Calculated properties

Zn$_3$In$_2$S$_6$ (P3m1, trigonal), geometry: r2SCAN-rVV10 by an optimally tuned hybrid with spin-orbit coupling -> calculated energy gap 1.08 eV [expt.: band gap = 2.8 eV (optical absorption)]
Zr$_5$Co (Cmmm, orthorhombic) by PBEsol -> calculated energy gap 0.00 eV
Ho$_3$ScO$_6$ (R$\bar{3}$, rhombohedral) by HSE06 (remark: 4f levels left out) -> calculated energy gap 6.09 eV
CuCdSi$_3$As$_5$ (Pca2$_1$, orthorhombic) by r2SCAN+rVV10 -> calculated energy gap 0.85 eV
C$_5$H$_{13}$NO$_7$ (P2$_1$, monoclinic) by r2SCAN+rVV10 -> calculated energy gap 5.02 eV
Mg$_4$CdHgSn$_2$Se$_8$ (Pm, monoclinic) by AK13 -> calculated energy gap 1.95 eV
Sr7W16SbO48 (P1) by HSE06 -> calculated energy gap 1.13 eV
C17H17N3O4 (P1) by HSE06 -> calculated energy gap 3.77 eV
LaBi2Te4I (R3m) by HSE06 -> calculated energy gap 1.37 eV
ZnBeTe$_2$ (Pna2$_1$, orthorhombic) by HSE06 -> calculated energy gap 2.76 eV
Ag$_4$MgPd$_3$O$_8$ (C2/m, monoclinic) by HSE06 -> calculated energy gap 0.00 eV
BiSbNb2O8 (Cm), 2 + 2 superlattice by HSE06 -> calculated energy gap 3.19 eV
molybdenum trioxide-II, +0.75% [001] uniaxial strain by HISS+SOC -> calculated energy gap 3.89 eV [expt.: unstrained MoO3 (orthorhombic alpha-MoO3, Pnma): band gap = 3.2 eV]
GdBiTe$_3$ (R3m, rhombohedral) by HSE06 -> calculated energy gap 1.42 eV
Y$_3$AlSe$_6$ (Cmc2$_1$, orthorhombic) by HSE06 -> calculated energy gap 2.62 eV
MgSiB$_4$ (P6/mmm, hexagonal) by WC -> calculated energy gap 0.00 eV
CaZnO$_2$ (Pna2$_1$, orthorhombic) by HSE06 -> calculated energy gap 3.84 eV
ZrTeF2 (Pmmn), on the lattice of ThTeF2 by HSE06 -> calculated energy gap 0.76 eV
KMgSb (P4/nmm, tetragonal) by HSE06 -> calculated energy gap 1.88 eV
CsRb$_2$Ir$_3$S$_6$ (Cm, monoclinic) by vdW-DF -> calculated energy gap 1.35 eV
Ba$_2$SnTe$_3$ (C2/c, monoclinic), (001) in-plane biaxial strain of -0.75% by HSE06 -> calculated energy gap 2.22 eV
MgZnK$_2$F$_6$ (Fm$\bar{3}$m, cubic), fixed MgZnTl$_2$F$_6$ cell by LDA -> calculated energy gap 5.42 eV
Mg$_3$PtAu (Fmmm, orthorhombic) by r²SCAN -> calculated energy gap 0.00 eV
La$_4$Ag$_2$InGa (R$\bar{3}$m, rhombohedral) by r²SCAN -> calculated energy gap 0.00 eV
PdV$_7$Ge$_4$ (P$\bar{3}$m1, trigonal), fixed PdNi$_7$Ge$_4$ cell by r²SCAN -> calculated energy gap 0.00 eV
V$_2$WRu (Fm$\bar{3}$m, cubic) by r²SCAN -> calculated energy gap 0.00 eV
BeSiP2 (P-4m2) by HSE06 -> calculated energy gap 1.67 eV
Sr3InP (C2/m) by HSE06 -> calculated energy gap 0.00 eV
Te$_2$SeO$_7$ (Pmn2$_1$, orthorhombic) by HSE06 -> calculated energy gap 4.49 eV
Fe$_2$VCSn (P4/mmm, tetragonal) by WC (remark: not the ground state) -> calculated energy gap 0.00 eV
Am$_2$AlH$_7$ (C2/c, monoclinic) by r²SCAN -> calculated energy gap 0.07 eV
WOBr2I2 (P1) by rev-vdW-DF2 -> calculated energy gap 0.39 eV